Formula, Space group, Case, Theory, Result, observed
Ca7CuPt2O12, C2, "iridium substituting for platinum, substitution level 1/4", r2SCAN, "cell parameter a 9.130 Å; b-axis length 9.323 Å; lattice parameter c 6.481 Å; ⟨d_NN⟩ (dopant site, 6-fold coordination) 2.015 Å; relative change in mean atomic volume -0.121 %", -
Ag4Al3, I4mm, +1.2% biaxial strain in the (001) plane, r2SCAN, cell parameter a 2.891 Å; lattice parameter c 27.98 Å; ρ_calc 7.279 g/cc; average distance from each atom to its closest neighbor 2.821 Å; shortest Ag–neighbor distance in the first coordination shell 2.782 Å; longest Ag–X distance (X = first-shell neighbor) 2.942 Å, -
Hg3ZnTe4, Fmm2, -, r2SCAN, cell parameter a 9.136 Å; b-axis length 9.140 Å; lattice parameter c 12.90 Å; ρ_calc 7.258 g/cc; average distance from each atom to its closest neighbor 2.728 Å, -
Sn6SiO8, I-4m2, -, HSE06, cell parameter a 7.339 Å; lattice parameter c 10.38 Å, -
FePtNi2B2, Fmm2, -, r2SCAN, cell parameter a 4.417 Å; b-axis length 7.300 Å; lattice parameter c 7.259 Å; ρ_calc 11.07 g/cc; average distance from each atom to its closest neighbor 2.175 Å; average nearest-neighbor distance around Pt (CN = 15) 2.564 Å, -
La4FeSb2S10, Pbcm, -, r2SCAN, cell parameter a 15.109 Å; b-axis length 7.679 Å; lattice parameter c 13.352 Å, "a = 15.066, b = 7.59, c = 13.341 Å (293 K, diffraction, on the paper's own axes)"
Mn2Hf3Si4, C2/m, +2.25% equibiaxial strain in (001), r2SCAN, cell parameter a 9.858 Å; b-axis length 4.071 Å; lattice parameter c 7.453 Å; ρ_calc 8.975 g/cc; average distance from each atom to its closest neighbor 2.422 Å; shortest Mn–neighbor distance in the first coordination shell 2.256 Å, -
Cu2PbS2Te, Imm2, -, PBEsol, cell parameter a 3.897 Å; ρ_calc 6.369 g/cc; average distance from each atom to its closest neighbor 2.379 Å; shortest Cu–neighbor distance in the first coordination shell 2.200 Å; longest Cu–X distance (X = first-shell neighbor) 2.221 Å, -
V3Pd2, I4/mmm, -, r2SCAN, cell parameter a 2.969 Å; lattice parameter c 15.76 Å, -
PdIn5, P4/mmm, +1.5% [110] uniaxial strain, r2SCAN, cell parameter a 4.642 Å; lattice parameter c 7.026 Å; ρ_calc 7.467 g/cc; average distance from each atom to its closest neighbor 2.833 Å; shortest In–neighbor distance in the first coordination shell 2.792 Å; longest In–X distance (X = first-shell neighbor) 3.313 Å, -
NbWRu2O8, Pmmm, -, r2SCAN, cell parameter a 2.939 Å; b-axis length 6.719 Å; lattice parameter c 6.759 Å, -
PdSe, P4_2/m, "iron substituting for palladium (site 2 of 3), substitution level 1/16", PBEsol, "cell parameter a 6.690 Å; lattice parameter c 6.930 Å; ⟨d_NN⟩ (dopant site, 4-fold coordination) 2.375 Å; relative change in mean atomic volume -0.450 %", -
Nb6FeSn2, P31m, "antimony substituting for tin, substitution level 1/6", r2SCAN, "cell parameter a 7.428 Å; lattice parameter c 3.424 Å; ⟨d_NN⟩ (dopant site, 9-fold coordination) 2.852 Å; relative change in mean atomic volume -0.086 %", -
NbPd2, Fmmm, -, r2SCAN, cell parameter a 4.760 Å; b-axis length 4.761 Å; lattice parameter c 8.421 Å; ρ_calc 10.64 g/cc; average distance from each atom to its closest neighbor 2.749 Å; average nearest-neighbor distance around Nb (CN = 10) 2.766 Å, -
Ru3Ni, P-6m2, "gold substituting for nickel, substitution level 1/9", r2SCAN, "cell parameter a 2.684 Å; lattice parameter c 8.380 Å; ⟨d_NN⟩ (dopant site, 12-fold coordination) 2.695 Å; relative change in mean atomic volume 1.404 %", -
C7H8S, P2_1, -, r2SCAN+D3(BJ), cell parameter a 5.492 Å; b-axis length 4.827 Å; lattice parameter c 12.44 Å; ρ_calc 1.260 g/cc; average distance from each atom to its closest neighbor 1.137 Å; conventional unit-cell parameter β 96.94 degrees, -
Na2CdBr4, Cmmm, -, r2SCAN, cell parameter a 8.453 Å; b-axis length 11.84 Å; lattice parameter c 4.103 Å; ρ_calc 3.866 g/cc; average distance from each atom to its closest neighbor 2.843 Å, -
PrAlO3, R-3c, -, B3LYP, cell parameter a 5.396 Å; lattice parameter c 13.082 Å, "a = 5.35, c = 13.047 Å (diffraction)"
MnRuNiGa, I-4m2, -, r2SCAN, cell parameter a 4.164 Å; lattice parameter c 5.887 Å; ρ_calc 9.255 g/cc; average distance from each atom to its closest neighbor 2.549 Å; average nearest-neighbor distance around Ru (CN = 8) 2.550 Å, -
MoTe2, P2_1/m, at 1 GPa, r2SCAN+D3(BJ), cell parameter a 6.320 Å; b-axis length 3.492 Å; lattice parameter c 13.59 Å; ρ_calc 7.791 g/cc; average distance from each atom to its closest neighbor 2.727 Å; shortest Te–neighbor distance in the first coordination shell 2.693 Å, "MoTe2 (1T' monoclinic, P21/m): a = 6.328, b = 3.477 Å (300 K, monoclinic setting, neutron powder diffraction, on the paper's own axes); MoTe2 (β, monoclinic, P21/m) at ambient pressure: density = 7.67 g/cm³"
In5Al2As6Sb, Cm, -, r2SCAN, cell parameter a 30.58 Å; b-axis length 4.271 Å; lattice parameter c 6.036 Å, -
NbRhCu4, F-43m, "molybdenum substituting for niobium, substitution level 1/4", r2SCAN, "cell parameter a 6.713 Å; ⟨d_NN⟩ (dopant site, 16-fold coordination) 2.803 Å; relative change in mean atomic volume -0.624 %", -
RbAgI2, I-4m2, "tellurium substituting for iodine, substitution level 1/18", HSE06, "cell parameter a 4.571 Å; lattice parameter c 15.38 Å; ⟨d_NN⟩ (dopant site, 2-fold coordination) 2.717 Å; relative change in mean atomic volume -0.014 %", -
BaMg2LaFe, P4/mmm, -1% equibiaxial strain in (001), r2SCAN, cell parameter a 5.339 Å; lattice parameter c 4.901 Å; ρ_calc 4.526 g/cc; average distance from each atom to its closest neighbor 2.773 Å; shortest Fe–neighbor distance in the first coordination shell 2.450 Å; longest Fe–X distance (X = first-shell neighbor) 2.669 Å, -